Computed values

Q: What does r²SCAN give for CeSi₂ (#141)?
A: The C11 is 116 GPa, the C12 is 39.0 GPa, the C13 is 72.0 GPa, the C33 is 149 GPa, the C44 is 35.7 GPa and the C66 is 59.2 GPa.

Q: What does r²SCAN give for Ag3MnCr2Se6 (C2/m)?
A: The plasma energy ħω_p is 1.71 eV, the rms band velocity at the Fermi level is 2.92 ×10⁵ m/s, the product of electrical resistivity ρ and carrier mean free path λ is 52.8 ×10⁻¹⁶ Ω m², the ħω_p,min is 1.39 eV, the max. plasma freq. is 2.12 eV and the ρλ product along the best axis is 35.7 ×10⁻¹⁶ Ω m².

Q: What does r²SCAN give for ZnCoY₂C (#123)?
A: The G is 59.7 GPa, the Young's modulus of elasticity is 149 GPa, the Poisson's coefficient ν is 0.25, the crystallographic density Dx is 5.78 g/cm^3, the bulk modulus is 98.6 GPa and the universal anisotropic index is 1.1.

Q: What does PET-MAD-S 1.6 (machine-learned potential) give for IrLaMgGe₂ (#119)?
A: The formation energy from the elements is -0.7 eV atom⁻¹.

Q: What does r2SCAN with HSE06 band edges give for O on As's site in VRuAs (F-43m) (in the growth that favours it most)?
A: The formation energy E_f of the defect with charge +1 for a Fermi level at the top of the valence band is 5.02 eV, the formation energy E_f of the defect with charge 0 for a Fermi level at the top of the valence band is 5.34 eV and the formation energy E_f of the defect with charge -1 for a Fermi level at the top of the valence band is 5.86 eV.

Q: What does r²SCAN give for AlPt₇Si₂ (#139)?
A: The DOS at EF is 0.34 per eV per atom.

Q: What does r2SCAN+rVV10 give for PdAgTe₄ (#12)?
A: The C46 is -6.3 GPa.

Q: What does r2SCAN+rVV10 give for vacancy-ordered double perovskite TiRb₂Cl₆?
A: The volume is 27 Å3/atom.
Measurements on TiRb2Cl6 (Fm-3m) find a volume of 27.13 Å³/atom (diffraction).